Simulation summary

HISS+SOC gives a trigonal MgScCu₂Ga₂(112̄0) slab (space group #164) (thickness t = 10.6 Å) a density of states within about 0.2 eV of the Fermi level of 0.382 states/eV per atom.
AM05 predicts that trigonal Mo₄W₅ (space group #164) has a density of states within about 0.2 eV of the Fermi level of 0.504 states/eV per atom.
r2SCAN+SOC predicts that trigonal Ti₅W₄ (space group #164) has a density of states within about 0.2 eV of the Fermi level of 1.247 states/eV per atom.
DFT-PBEsol gives rhombohedral NbMoF₆ (space group #148) (lattice fixed to that of VMoF₆) a density of states within about 0.2 eV of the Fermi level of 0.833 states/eV per atom, a spin polarisation near the Fermi level of -100 % and a largest spin moment on one atom of 2.290 μB.
DFT-PBEsol gives monoclinic Zr₄PSe₅ (space group #12) ((001) biaxial strain, ε∥ = +2.4%, ε⊥ = 0) (remark: doubtful) a density of states within about 0.2 eV of the Fermi level of 0.356 states/eV per atom.
DFT-HSE06 predicts that tetragonal dihafnium silicide (space group #140) (ε_[100] = -3%, uniaxial) has a density of states within about 0.2 eV of the Fermi level of 0.281 states/eV per atom.
DFT-r2SCAN predicts that Nb3Au (space group Pm-3n) (-1.5% biaxial strain in the (111) plane) has a density of states within about 0.2 eV of the Fermi level of 1.364 states/eV per atom, an energy relative to the unstrained cell of 4.489 meV/atom and a mean in-plane stress, positive in tension of -2.980 GPa.
BEEF-vdW gives C15 TaCr₂ (ε_[111] = +2%, uniaxial) a density of states within about 0.2 eV of the Fermi level of 1.040 states/eV per atom, an energy relative to the unstrained cell of 3.854 meV/atom and a uniaxial stress, positive in tension of 4.677 GPa.
SG4 gives tetragonal Mg₂ScPd₃ (space group #123) a density of states within about 0.2 eV of the Fermi level of 0.474 states/eV per atom.
r2SCAN+D3(BJ) gives Pt5Ag3 (space group R-3m) (on the lattice of Pt5Pd3) a density of states within about 0.2 eV of the Fermi level of 0.624 states/eV per atom.
DFT (LDA) gives a tetragonal Cu₂PSe₄(101) slab (space group #121) (thickness t = 14.5 Å) a density of states within about 0.2 eV of the Fermi level of 0.836 states/eV per atom.
BLYP gives trigonal NbSi₂O₆ (space group #162) (ε_[0001] = +0.75%, uniaxial) a density of states within about 0.2 eV of the Fermi level of 0.635 states/eV per atom.
DFT-r2SCAN predicts that the (100) surface of VPd5Au2 (space group I4/mmm) (5.9 Å film) has a density of states within about 0.2 eV of the Fermi level of 0.732 states/eV per atom, a spin polarisation near the Fermi level of 20.64 % and a largest spin moment on one atom of 1.800 μB.
r2SCAN+rVV10 predicts that tetragonal Ta₂V₂WCr (space group #99) has a density of states within about 0.2 eV of the Fermi level of 1.103 states/eV per atom.
r2SCAN+rVV10 gives a two-dimensional crystal of Ni₃GaTe₂ (bilayer, parallel stacking, Te over Te) a density of states within about 0.2 eV of the Fermi level of 0.586 states/eV per atom and a binding energy of the two layers of 0.285 J/m².
vdW-DF-C09 gives tetragonal Pd₅Ag₂Se (space group #107) (lattice fixed to that of Pd₅Ag₂Te) a density of states within about 0.2 eV of the Fermi level of 0.653 states/eV per atom.
r2SCAN+SOC predicts that TaGe (space group Cmcm) (on the lattice of HfGe) has a density of states within about 0.2 eV of the Fermi level of 0.636 states/eV per atom.
DFT-PBEsol gives orthorhombic ZrTi₂C₃ (space group #71) (+3.6% shear deformation between [100] and [001]) a density of states within about 0.2 eV of the Fermi level of 0.153 states/eV per atom, an energy relative to the unstrained cell of 8.924 meV/atom and a shear stress of 7.295 GPa.
rev-vdW-DF2 predicts that tetragonal Y₃Zn₂Ga (space group #123) has a density of states within about 0.2 eV of the Fermi level of 0.904 states/eV per atom.
DFT-HSE06 predicts that tetragonal HgSnSeTe (space group #123) has a density of states within about 0.2 eV of the Fermi level of 0.299 states/eV per atom and a mean Fermi velocity of 7.037 10⁵ m/s.
DFT-PBEsol predicts that CoCu (space group Amm2) has a density of states within about 0.2 eV of the Fermi level of 0.824 states/eV per atom, a spin polarisation near the Fermi level of -57.78 % and a largest spin moment on one atom of 1.606 μB.
DFT-HSE06 predicts that Sc2NbZn (space group P4/mmm) has a density of states within about 0.2 eV of the Fermi level of 0.548 states/eV per atom and a mean Fermi velocity of 4.380 10⁵ m/s.
WC predicts that tetragonal WMo₂Ni₂ (space group #107) (ε_[001] = -1.6%, uniaxial) has a density of states within about 0.2 eV of the Fermi level of 0.349 states/eV per atom.
DFT-HSE06 gives an orthorhombic CuSn₂(001) slab (space group #62) (thickness t = 5.9 Å) a density of states within about 0.2 eV of the Fermi level of 0.407 states/eV per atom.
DFT-PBEsol predicts that D019 Fe₃Ga (space group #194) has a density of states within about 0.2 eV of the Fermi level of 0.756 states/eV per atom, a spin polarisation near the Fermi level of 6.47 %, a largest spin moment on one atom of 2.154 μB, a magnetocrystalline anisotropy (positive for an easy axis) of -0.157 meV/atom, a magnetocrystalline anisotropy per volume (positive for an easy axis) of -2.169 MJ/m³ and an orbital moment of the most magnetic element of 0.051 μB. Measurements on Fe3Ga (Fm-3m) find an ordered moment of 1.7 μB (for Fe).
DFT-PBEsol gives tetragonal Hf₂GeSb₃ (space group #115) a density of states within about 0.2 eV of the Fermi level of 0.355 states/eV per atom, a Drude plasma energy (mean over directions) of 3.578 eV, a Drude plasma energy (in the basal plane) of 4.092 eV, a resistivity times mean free path, ρλ (mean over directions) of 24.28 10⁻¹⁶ Ω m² and a resistivity times mean free path, ρλ (in the basal plane) of 19.34 10⁻¹⁶ Ω m².
HISS+SOC gives hexagonal dinickel germanide (space group #189) (remark: doubtful) a density of states within about 0.2 eV of the Fermi level of 0.186 states/eV per atom.
DFT-HSE06 gives cubic Mo₃Bi (space group #223) (remark: doubtful) a density of states within about 0.2 eV of the Fermi level of 0.442 states/eV per atom.
DFT (LDA) gives a two-dimensional crystal of 2H-tantalum disulfide (thickness of 4 layers) (remark: doubtful: the average over energy may be far from the value at the Fermi level itself, and can even change the other way) a density of states within about 0.2 eV of the Fermi level of 0.789 states/eV per atom.
r2SCAN+SOC gives Ge2Si3C3 (space group P3m1) a density of states within about 0.2 eV of the Fermi level of 0.206 states/eV per atom.
MS2 gives tetragonal ZrZnSn₂ (space group #123) (external pressure of 1.5 GPa) a density of states within about 0.2 eV of the Fermi level of 0.528 states/eV per atom and a mean Fermi velocity of 6.824 10⁵ m/s.
DFT-r2SCAN gives a tetragonal Nb₄VGa₃(100) slab (space group #140) (thickness t = 10.1 Å) a density of states within about 0.2 eV of the Fermi level of 0.879 states/eV per atom.